DFT results

We ran r2SCAN meta-GGA on ZnHfO3 (R3c) (+0.75% uniaxial strain along [1-100]) and found that its mean transverse strain is -0.245 %.
We ran HSE06 hybrid DFT on SnCdCu2SeS3 (Cm, monoclinic) and found that its computed band gap is 0.97 eV.
When Bi2SnMg(110) (I-42d, tetragonal) (7.1 Å film) is calculated with r2SCAN meta-GGA, the surface ionization energy is 4.59 eV.
When NbK2O3F (I4mm, tetragonal) is calculated with r2SCAN meta-GGA, the field gradient Vzz (Nb) is 6.76 ×10²¹ V/m², the field gradient's asymmetry (Nb) is 0.00, the quadrupole coupling size (Nb) is 52.3 MHz, the highest NQR line (Nb) is 8.72 MHz, the field gradient Vzz (F) is 3.42 ×10²¹ V/m² and the field gradient's asymmetry (F) is 0.00.
We ran r2SCAN meta-GGA on Ta2CN (P4/mmm, tetragonal) and found that its volume is 10.9 Å³/atom.
When Ru2Ti (Cmmm, orthorhombic) is calculated with DFT (PBEsol), the volume is 14.0 Å³/atom.
We ran r2SCAN meta-GGA on Al2B12H12 (Fm-3, cubic) and found that its energy above hull is 59 meV/atom, its cohesive energy is 4.29 eV/atom and its density is 1.14 g/cm³.
We ran r2SCAN meta-GGA on Na3As (P63/mmc, hexagonal) and found that its bulk over shear modulus is 1.58, its longitudinal sound speed is 4.35 km/s, its transverse sound speed is 2.55 km/s, its mean sound speed is 2.83 km/s, its Debye temperature is 289 K and its minimum lattice thermal conductivity is 0.62 W/(m K).
We ran r²SCAN with spin–orbit coupling on SiCl2 (Pnma) and found that its valence spin splitting is 0.00 meV, its valence spin splitting coefficient α is 0.00 eV Å, its conduction spin splitting is 0.00 meV and its conduction spin splitting coefficient α is 0.00 eV Å.
We ran r²SCAN+U on Cr2GaScO6 (R3, rhombohedral) and found that its isochoric specific heat at 298 K is 0.578 J/(g K).
We ran HSE06 hybrid DFT on PbCoNb (F-43m, cubic) and found that its lowest optical phonon at the zone centre (negative if imaginary) is 185.0 cm⁻¹.
When spinel Ti2LiO4 is calculated with r²SCAN+rVV10, the spin moment of Ti is 0.20 μB.
We ran r²SCAN+rVV10 on K4BeP2 (R-3m) and found that its field gradient Vzz (Be) is -1.27 ×10²¹ V/m², its field gradient's asymmetry (Be) is 0.00, its quadrupole coupling size (Be) is 1.62 MHz, its highest NQR line (Be) is 0.812 MHz, its field gradient Vzz (P) is -1.94 ×10²¹ V/m² and its field gradient's asymmetry (P) is 0.00.
We ran r2SCAN meta-GGA on ordered TaW2.5Mo2.5 (C2/m, monoclinic) and found that its electrons per atom (filled shells, Ta 5d) is 4.0, its band centre from the Fermi level (filled shells, Ta 5d) is -2.65 eV, its electrons per atom (filled shells, W 5d) is 4.9, its band centre from the Fermi level (filled shells, W 5d) is -2.79 eV, its electrons per atom (filled shells, Mo 4d) is 5.2 and its band centre from the Fermi level (filled shells, Mo 4d) is -2.81 eV.
We ran DFT (PBEsol) on AlNiCo (P3m1, trigonal) and found that its lowest optical phonon at the zone centre (negative if imaginary) is 76.88 cm⁻¹.
When alpha-YC2 (-2% uniaxial strain along [110]) is calculated with DFT (PBEsol), the volume is 13.3 Å³/atom. Measurements on unstrained YC2 (I4/mmm) find a volume of 13.95 Å³/atom (diffraction).
We ran r²SCAN with spin–orbit coupling on C24H20N6O2 (P-1, triclinic) and found that its valence spin splitting is 0.00 meV, its valence spin splitting coefficient α is 0.00 eV Å, its conduction spin splitting is 0.00 meV and its conduction spin splitting coefficient α is 0.00 eV Å.
We ran r²SCAN+rVV10 on PtBi6PbI12 (R-3, rhombohedral) and found that its computed least direct gap is 1.52 eV and its computed band gap with spin-orbit coupling is 0.73 eV.
We ran r2SCAN meta-GGA on Mo2W3Mg5Sr10O30 (I4/m, tetragonal) and found that its energy above hull is 0.0 meV/atom, its cohesive energy is 5.91 eV/atom, its density is 5.98 g/cm³ and its formation energy with spin-orbit coupling is -2.967 eV/atom.
When Ga2Zn2Sc (I4/mmm, tetragonal) is calculated with MACE-MPA-0 (machine-learned potential), the bulk modulus is 76 GPa.
We ran r2SCAN meta-GGA on rock salt ScN (Fm-3m, cubic) (+1.5% uniaxial strain along [111]) and found that its volume is 11.5 Å³/atom. When unstrained ScN (Fm-3m) is measured, the volume is 11.46 Å³/atom (diffraction).
When the neutral V_Al defect in Al3NiY10 (P63/mmc, hexagonal) (Al-rich) is calculated with r2SCAN meta-GGA, the unrelaxed formation energy is 2.27 eV and the change of net moment is -1.5 μB.
When a-Mg0.7Hf0.3O0.95N0.24/Si is calculated with r²SCAN with hybrid band edges (remark: a learned potential made the glass; this method failed its lab check), the electron barrier is 1.097 eV and the hole barrier is 2.432 eV.
When wolframite-type FeMoO4 (P2/c) is calculated with r2SCAN meta-GGA, the formation energy is -1.92 eV/atom. As measured, FeMoO4 (phase not stated) has a formation enthalpy of -257.5 kcal/mol (298 K).
We ran r²SCAN+rVV10 on Ba6TlI5 (C2/m, monoclinic) and found that its mean Bader basin volume (Tl) is 62.5 Å³, its mean Bader basin volume (Ba) is 32.3 Å³ and its mean Bader basin volume (I) is 52.8 Å³.
When Ir4Sr2GeAs3 (P-4m2, tetragonal) is calculated with r2SCAN meta-GGA, the states at the Fermi level per eV per atom of its element (Sr 4d) is 0.26, the states at the Fermi level per eV per atom of its element (Ir 5d) is 0.35, the states at the Fermi level per eV per atom of its element (Ge 4s) is 0.031, the states at the Fermi level per eV per atom of its element (Ge 4p) is 0.36, the states at the Fermi level per eV per atom of its element (As 4s) is 0.025 and the states at the Fermi level per eV per atom of its element (As 4p) is 0.21.
When AlGaZn3 (C2/m, monoclinic) is calculated with r2SCAN meta-GGA, the permittivity at 633 nm (ε1) is -39 and the permittivity at 633 nm (ε2) is 34.
When Ga2ZnRh (Cmcm, orthorhombic) is calculated with r2SCAN meta-GGA, the field gradient Vzz (Ga) is -5.99 ×10²¹ V/m², the field gradient's asymmetry (Ga) is 0.27, the quadrupole coupling size (Ga) is 24.8 MHz and the highest NQR line (Ga) is 12.5 MHz.
When melt-quenched amorphous (In2O3)0.74(Ga2O3)0.26 is calculated with r²SCAN+rVV10 (remark: a learned potential made the glass), the density is 6.468 g/cm³, the Young's modulus is 109.485 GPa, the mean coordination of the cations is 5.354, the mean bond length is 2.103 Å and the formation energy is -1.829 eV/atom.
When the hexagonal GaN (10-10)/Cu2HgSiS4 (110) interface is calculated with r²SCAN+rVV10 with HSE06 band edges, the valence offset (film less substrate) is -1.14 eV and the conduction offset (film less substrate) is 0.421 eV.
When Ba3MnSb2O6 (P-3m1) is calculated with r²SCAN+U, the shear modulus is 47.1 GPa, the Young's modulus is 117 GPa, the Poisson ratio is 0.25, the density is 6.35 g/cm³, the hydrostatic bulk modulus is 76.9 GPa and the universal anisotropy index is 0.50.
When Cu2PuO10P2 (C2/m, monoclinic) is calculated with r²SCAN+U, the field gradient Vzz (Cu) is -14.8 ×10²¹ V/m², the field gradient's asymmetry (Cu) is 0.15, the quadrupole coupling size (Cu) is 78.7 MHz, the highest NQR line (Cu) is 39.5 MHz, the field gradient Vzz (P) is -2.57 ×10²¹ V/m² and the field gradient's asymmetry (P) is 0.61.